Simulation summary

Within GGA-PBEsol, CdSn4Te5 (I4, no. 79) is found to have a min. optical phonon freq. at Γ (imag. as negative) of 16.91 cm^-1. In experiments on TlInTe2 (I4/mcm), a = 8.478, c = 7.186 Å (diffraction). Within GGA-PBEsol, TlSe-type thallium indium ditelluride is found to have a lattice parameter a of 8.406 Å and a cell parameter along the c axis of 7.130 Å. Within r2SCAN with HSE06 band edges, the point defect Va_V in Zn4V2O9 (P21, no. 4) (site 2a at 0.14 0.17 0.0) (remark: further charges may be stable) is found to have a number of unpaired electrons (q = +1) of 0.00, a number of unpaired electrons (q = 0) of 1, a number of unpaired electrons (q = -1) of 2, a number of unpaired electrons (q = -2) of 1, a number of unpaired electrons (q = -4) of 1 and a number of unpaired electrons (q = -5) of 0.00. Within derived from AMSET without the carriers' screening of phonons (r2SCAN's bands fitted to HSE06's, with spin-orbit coupling), and from the phonons' Boltzmann equation (r2SCAN), inverse spinel magnesium indium oxide (Imma, no. 74) is found to have an n-type zT_max at 900 K with κ_lat extrapolated from 300 K of 0.0376. BePd4S5 (I-4m2, no. 119) (temperature: 300) was studied in Boltzmann equation in PET-MAD, on a structure that the potential relaxed and DFT didn't, where its Tr(κL)/3 at 300 K (BTE, ML interatomic potential) equals 28.63 W/(m·K), its κL along the highest-κL direction (BTE, MLIP, 300 K) equals 36.71 W/(m·K), its smallest eigenvalue of κ_lat (ML potential, phonon BTE, T = 300 K) equals 12.48 W/(m·K), its highest-to-lowest directional ratio of lattice thermal conductivity κl at 300 K obtained by solving the BTE with a machine learning potential (MLP) equals 2.94, its κL,avg (300 K, isotopically pure, BTE, MLIP) equals 31.69 W/(m·K) and its avg. phonon linewidth/frequency (300 K, BTE, ML potential) equals 0.40 %. Within HSE06 hybrid DFT, Ba3Ag7In2 (R-3m, no. 166) (remark: doubtful: it includes the strain energy of another functional's geometry) is found to have a formation energy from the elements of -0.18 eV atom⁻¹. Tl2VBr2Cl4 (Immm) was studied in r2SCAN+U+rVV10 shifted to the HSE06 gap, where its long-wavelength index of refraction equals 2.26, its electronic dielectric constant equals 5.13, its real refractive index (589 nm) equals 2.64, its Δn(λ → ∞) equals 0.063, its birefringence value (Δn) at λ = 589 nm equals 0.243 and its photon energy at which the direct absorption coefficient reaches 1 μm⁻¹ equals 2.07 eV. Ba3S4I2 (C2/c, no. 15) was studied in r2SCAN+rVV10, where its stiffness matrix element C44 equals 13.1 GPa, its stiffness matrix element C55 equals 21.2 GPa, its stiffness matrix element C66 equals 16.3 GPa, its stiffness matrix element C15 equals 3.5 GPa, its stiffness matrix element C25 equals -0.1 GPa and its stiffness matrix element C35 equals -0.4 GPa. Within r2SCAN meta-GGA, BaRhSnGe2 (I4mm, no. 107) is found to have a calculated Eg (with SOC) of 0.00 eV. The point defect Co_Ni in ZrNiInSe3 (Cmcm, no. 63) (1 in 6) was studied in r2SCAN+rVV10 (remark: doubtful: the cells may differ in a second way, such as a distortion that only some of them made, so their differences needn't come from the stated change), where its density of states N(E) averaged over approximately EF ± 0.4 eV equals 0.346 states/eV per atom. ZrSi2(010) (Cmcm) deposited on Bi4Si3O12(100) (I-43d) was studied in r2SCAN+rVV10 (remark: this method failed a lab check: work of separation), where its ideal work of separation (W_sep) equals 2.27 J/m². SnBiF5 (C2/c) was studied in SevenNet-0 (machine-learned potential), where its formation energy from the elements equals -2.32 eV atom⁻¹. Hf2Pd8P (Immm, no. 71) was studied in r2SCAN meta-GGA, where its imaginary part of the interband dielectric function at 0.5 eV equals 29, its imaginary part of the interband dielectric function at 0.75 eV equals 27, its imaginary part of the interband dielectric function at 1 eV equals 22, its imaginary part of the interband dielectric function at 1.25 eV equals 19, its imaginary part of the interband dielectric function at 1.5 eV equals 17 and its imaginary part of the interband dielectric function at 2 eV equals 18. Within r2SCAN+U, the (001) surface of Na2Ni(SeO4)2·2H2O (P-1) (ending in O2H over H, from the bulk band edges) is found to have a surface EA of 3.43 eV. Ba2IrPd3Sn4 (P-4m2) was studied in r2SCAN meta-GGA, where its volume-normalised absorption cross-section of a small spherical particle in water over 400–700 nm equals 31 μm²/μm³ and its volume-normalised absorption cross-section of a small spherical particle in water over 700–1350 nm equals 5.5 μm²/μm³. Within r2SCAN+rVV10 and r2SCAN, BaS2 (barium disulfide) (C2/c, no. 15) is found to have a wavenumber of the most intense infrared band of 165 cm^-1, a band strength A of the most intense IR absorption of 143 km/mol, a total infrared intensity of 469 km/mol and a highest infrared-active longitudinal optical mode frequency of 223 cm^-1. P-type transport in Ba2Ni3O8 (C2/m, no. 12) was studied in r2SCAN+U + SOC (remark: The undoped crystal's own electrons and holes change the coefficient by 10 μV/K or more up to 10¹⁸ per cm³ at 600 K and up to 10¹⁹ at 900 K, and the second set's often at heavier doping and lower temperature too. Those values hang on the gap, and on giving electrons and holes the same relaxation time. HSE06 gives these bands a gap of 2.23 eV), where its Seebeck coefficient S at T = 600 K and doping concentration 1e+18 cm⁻³ equals 740 μV/K, its Seebeck coefficient S at T = 600 K and doping concentration 1e+19 cm⁻³ equals 565 μV/K, its Seebeck coefficient S at T = 600 K and doping concentration 1e+20 cm⁻³ equals 367 μV/K and its Seebeck coefficient S at T = 600 K and doping concentration 1e+21 cm⁻³ equals 170 μV/K. Within HSE06 hybrid DFT, the point defect Zr_Al in a-Al50N50 (mean over sites) (remark: this method failed its lab check in oxides; a learned potential made the glass; only 3 of 6 sites gave a value) is found to have a U_eff (q = 0) of -0.02 eV. Within r2SCAN meta-GGA, Y4PdGa (C2/c) is found to have a magnetization of 0.039 T and a degree of spin polarisation at the Fermi energy of 30 %. Within r2SCAN meta-GGA, CaIrP (P213, no. 198) is found to have a bulk elastic modulus of 113 GPa. tavorite LiFe(SO4)F (P-1) was studied in r2SCAN+U, where its net spin moment equals 0.00 μB/atom. Within r2SCAN+U, MgNiCrO(PO4)2 (Pnma, no. 62) is found to have a density of states effective mass for electrons of 9.1 m₀, an effective DOS Nc (T = 300 K) of 6.8e+20 per cm³, a CB1–CB2 separation within the CBM spin channel of 0.00 eV, an E_CBM(opposite spin) − E_CBM of 1.80 eV, a valence-band hole effective mass of 4.9 m₀ and a mdh* of 4.4 m₀. RhPdPtSn (Pmmm, no. 47) was studied in r2SCAN meta-GGA, where its bulk elastic modulus equals 203 GPa. KAg3ZrSe4 (P-43m) (+1.6% uniaxial strain along [110], other dimensions held) was studied in PET-OMat-S (machine-learned potential), where its min. optical phonon freq. at Γ (imag. as negative) equals 38.65 cm^-1. Ag5In (P-62m, no. 189) was studied in r2SCAN meta-GGA, where its stiffness matrix element C11 equals 142 GPa, its stiffness matrix element C12 equals 88.6 GPa, its stiffness matrix element C13 equals 65.5 GPa, its stiffness matrix element C33 equals 155 GPa and its stiffness matrix element C44 equals 20.1 GPa. Within HSE06+D3(BJ), a free-standing 2D crystal of InSb2Te4 is found to have a workfunction of 4.63 eV. ordered In2GeTe0.5S0.5 (I-4, no. 82) was studied in GGA-PBEsol, where its volume per atom equals 29.8 Å³ per atom. Pd5Te(010) surface (C2/m, no. 12) (7.9 Å film) was studied in vdW-DF-cx, where its density of states N(E) averaged over approximately EF ± 0.2 eV equals 0.707 states/eV per atom. ordered Ba0.8Sr0.2O (I4/m, no. 87) was studied in rigid-ion Morse (force field), where its elastic tensor component C44 equals 18.64 GPa, its Hill-averaged Poisson ratio equals 0.280, its longitudinal wave speed cL in a polycrystal equals 4.127 km s⁻¹, its shear sound speed (polycrystalline) equals 2.283 km s⁻¹ and its Debye temperature derived from elastic moduli equals 278.8 K. Ti2RuZn (P4/mmm, no. 123) (-1% uniaxial strain along [001]) was studied in PET-OMAD-S (machine-learned potential), where its min. optical phonon freq. at Γ (imag. as negative) equals 146.2 cm^-1. zeta′-Ag2Ga(10-10) surface (Ag termination above Ga, Ag and Ag2Ga) was studied in r2SCAN meta-GGA, where its directionally averaged tensile surface stress equals 1.8 N/m. Within r2SCAN+rVV10, Sm3TiSb5 (P63/mcm, no. 193) is found to have an EFG tensor eigenvalue Vzz for Ti of -4.26 ×10²¹ V/m², a η of the EFG at Ti of 0.00, a magnitude of e²qQ/h at the Ti site of 25.4 MHz and a highest-frequency Ti NQR line of 5.45 MHz.